Computed values

Measurements on CsPbI3 (Pnma) find a formation enthalpy of -538.9 kJ/mol (solution calorimetry in DMSO). optB88-vdW gives γ-CsPbI<sub>3</sub> a formation energy from the elements of -1.07 eV atom⁻¹.